Task: estimate the r²SCAN result for Co3ZnGa2 (space group #123).
Answer: compression modulus 153 GPa

Task: estimate the r²SCAN result for UAs2 (space group P4/nmm).
Answer: U 6d partial density of states at the Fermi level per eV per U atom 0.10, U 5f partial density of states at the Fermi level per eV per U atom 0.91, As 4s partial density of states at the Fermi level per eV per As atom 0.017 and As 4p partial density of states at the Fermi level per eV per As atom 0.15

Q: What does PBEsol+D3 give for Mg5ZnO6 (space group #164) (at 20 GPa)?
A: The computed electronic band gap is 4.3 eV.

Q: What does r2SCAN+U give for a random solid solution of Ba5V2.5Cr2.5O14 (space group #164) (remark: The cell didn't keep the structure that is given, since the atoms of one kind of site moved 0.15 Å together, so its values are those of a distorted form)?
A: The average sphere-integrated spin moment magnitude per Cr atom is 1.96 μ_B and the average sphere-integrated spin moment magnitude per V atom is 0.89 μ_B.

Task: estimate the HSE result for CaB2SiO6 (space group #148) (+2% biaxial strain in the (11-20) plane, other dimensions held).
Answer: computed electronic band gap 7.7 eV

Task: estimate the r²SCAN result for TbPdTl (space group #189).
Answer: shear modulus G 29.9 GPa, Young's modulus 81.0 GPa, lateral contraction ratio ν 0.35, density ρ 11.7 g cm⁻³, bulk modulus (K) 92.0 GPa and universal anisotropic index 0.20

Q: What does r²SCAN give for Rb3Co2H9 (space group #194)?
A: The cell volume per atom is 15 Å^3/atom.

Task: estimate the r²SCAN result for Ba3Pd4Si4 (space group #71) (remark: metallic, and in good metals electrons carry most of the heat).
Answer: B/G ratio 2.67, P-wave velocity VP 4.22 km/s, sound velocity vT (shear mode) 2.11 km/s, mean acoustic wave velocity 2.37 km/s, Debye temperature TD 248 K and minimum lattice thermal conductivity 0.58 W/m·K

Task: estimate the HSE06 with spin–orbit coupling result for electrons in Ag2Te (space group P212121).
Answer: Seebeck coefficient α for a doping density of 1e+18/cm³ at 600 K -11 μV K⁻¹, Seebeck coefficient α for a doping density of 1e+19/cm³ at 600 K -32 μV K⁻¹ and Seebeck coefficient α for a doping density of 1e+20/cm³ at 600 K -42 μV K⁻¹

Task: estimate the r2SCAN+U result for SrCrF5 (space group C2/c).
Answer: highest phonon frequency ω_max 685 cm⁻¹, highest LO phonon frequency at Γ 685 cm⁻¹, phonon band center 274 cm⁻¹, Debye temperature from the first moment of the phonon density of states 525 K, largest gap in the phonon spectrum 28 cm⁻¹ and zero-point energy 50.9 meV atom⁻¹

Q: What does r²SCAN give for Hg2Te2O7 (space group C2/c)?
A: The cell volume per atom is 14 Å^3/atom.
As measured, Hg2Te2O7 (C2/c) has a volume of 13.35 Å³/atom (diffraction).

Task: estimate the r²SCAN result for IrZn7 (space group #225).
Answer: EFG tensor eigenvalue Vzz for Ir 0.00 ×10²¹ V/m²